Calculations on a free-standing 2D crystal of WSSe (space group Pm) (1-layer slab) with r2SCAN+D3(BJ) yield a cleavage energy Ecl of 0.46 J/m^2.
With BLYP, we obtain for szomolnokite (FeSO4·H2O) (space group C2/c) an atomic volume of 11.1 Å^3/atom. Measurements on it find a volume of 10.12 Å³/atom (193 K, diffraction).
With r2SCAN meta-GGA, we obtain for Y2Rh4Cu2B (space group I4/mmm) a partial DOS of Y 4d states at EF per eV and Y atom of 0.15, a partial DOS of Rh 4d states at EF per eV and Rh atom of 0.24, a partial DOS of Cu 3d states at EF per eV and Cu atom of 0.030 and a partial DOS of B 2p states at EF per eV and B atom of 0.13.
With HSE06 hybrid DFT, we obtain for Li5VO(PO4)2 (space group Ibam) a computed lowest direct bandgap of 3.07 eV.
With r2SCAN meta-GGA, we obtain for MoMnCo2 (space group Fm-3m) a magnetic moment per atom of 1.69 Bohr magnetons per atom.
With DFT-LDA, we obtain for Ca2PdCu (space group Fm-3m) a N(E) within ~0.2 eV of EF of 0.480 states/eV per atom and an average Fermi velocity of 6.510 10⁵ m/s.
With r2SCAN+U, we obtain for Ta2MoO6 (space group P-31m) a minimum tantalum–oxygen bond distance d_min of 2.02 Å and a minimum molybdenum–oxygen bond distance d_min of 2.16 Å.
With r2SCAN meta-GGA, we obtain for Hf6MoZn5 (space group Cmmm) an absorptive part of the interband relative permittivity at 0.5 eV of 30, an absorptive part of the interband relative permittivity at 0.75 eV of 22, an absorptive part of the interband relative permittivity at 1 eV of 22, an absorptive part of the interband relative permittivity at 1.25 eV of 25, an absorptive part of the interband relative permittivity at 1.5 eV of 28 and an absorptive part of the interband relative permittivity at 2 eV of 25.
With r2SCAN meta-GGA, we obtain for Ba2LuCmO6 (space group Fm-3m) an EFG tensor eigenvalue Vzz for Ba of 0.00 ×10²¹ V/m², an EFG tensor eigenvalue Vzz for Lu of 0.00 ×10²¹ V/m², a Vzz at the Cm site of 0.00 ×10²¹ V/m², an EFG tensor eigenvalue Vzz for O of 3.10 ×10²¹ V/m², an asymmetry parameter of the electric field gradient at O of 0.00 and a magnitude of e²qQ/h at the O site of 1.92 MHz.
Calculations on LaPtAs (space group I41md) with DFT (PBEsol) (remark: without LO-TO splitting) yield a top zone-centre optical mode of 239 cm^-1.
Calculations on Al4GeO8 (space group C2/m) with r2SCAN meta-GGA yield a low-frequency dielectric constant of 8.3.
Calculations on Pm-3m VTc(100) on Fd-3m Ge(100) with r2SCAN+rVV10 (remark: this method failed a lab check: work of separation) yield a work of separation (WoS) of 3.96 J/m^2.
Calculations on LaPtAu2 (space group C2/c) (at a pressure of 3 GPa) with r2SCAN meta-GGA yield a N(E) within ~0.2 eV of EF of 0.370 states/eV per atom.
With r2SCAN+D4, we obtain for ZrTe5 (zirconium pentatelluride) (space group Cmcm) a ΔHf of -0.58 eV per atom.
With r2SCAN with HSE06 band edges, we obtain for V_F in Ba2TiOF6 (space group Cc) (4a site at (0.32, 0.46, 0.05)) (remark: further charges may be stable; Its formation energy is below zero at every Fermi level, so either the crystal takes up this defect in bulk, or a competing phase that would limit it isn't listed) a zero-phonon line for hole capture in charge state 0 of 4.20 eV, a lattice relaxation energy for hole capture by the 0 charge state of 1.30 eV, an average vibrational quantum for hole capture by a center of charge 0 of 70 meV, a lower bound on the Huang–Rhys factor S for hole capture in charge state 0 of 18.5, a classical barrier ΔEb for non-radiative hole capture in the 0 charge state of 1.61 eV and a luminescence band maximum for radiative capture of a hole by the defect with charge 0 of 2.90 eV.
Calculations on Hf2Pd2GaBi (space group I-42d) with r2SCAN meta-GGA yield a m*_DOS (electrons) of 0.68 m0, a CB effective density of states at 300 K of 1.4e+19 per cm³, an energy separation to the next conduction band of 0.63 eV, a mh of 0.65 m0, a hole density-of-states effective mass of 1.8 m0 and a Nv at 300 K of 6.1e+19 per cm³.
With HSE06 hybrid DFT, we obtain for TaFe4Zn (space group F-43m) (remark: doubtful) a Hill shear modulus of 39.58 GPa, a Young's modulus (Voigt–Reuss–Hill average) of 107.5 GPa, a c11 of 139.2 GPa, a c12 of 120.1 GPa, a c44 of 91.18 GPa and an isotropic Poisson ratio (VRH) of 0.358.
Calculations on C2H4AgN5O5 (space group Cc) with r2SCAN and r2SCAN+rVV10 yield a low-frequency dielectric constant of 5.5.
Calculations on BaYZn4 (space group P6/mmm) with r2SCAN meta-GGA yield a density ρ of 5.65 g/cm3.
Calculations on V_Ir^{0} in Sr2IrAuIn4 (space group Amm2) (32-atom cell, chemical potentials of the pure elements) with rev-vdW-DF2 yield a formation enthalpy of 0.63 eV.
With r2SCAN meta-GGA, we obtain for the (100) face of AgZnPO4 (silver zinc phosphate) (space group I-4) (7.7 Å thick) a surface energy per unit area of 0.64 J/m^2.
With r2SCAN+U, we obtain for FeGaRh2O6 (space group R3) a ΔE vs. competing phases of 63 meV atom⁻¹.
With r2SCAN meta-GGA, we obtain for TlAsTeO6 (space group P312) an As 4p orbital occupancy per atom of 1.2, a band center ε_4p − E_VBM of occupied As states of -5.88 eV, a Te 5s orbital occupancy per atom of 0.8, a band center ε_5s − E_VBM of occupied Te states of -10.32 eV, a Te 5p orbital occupancy per atom of 1.3 and a band center ε_5p − E_VBM of occupied Te states of -5.87 eV.
Calculations on La5YN5 (space group C2/m) with r2SCAN meta-GGA yield a minimum yttrium–nitrogen bond distance d_min of 2.48 Å and a minimum lanthanum–nitrogen bond distance d_min of 2.50 Å.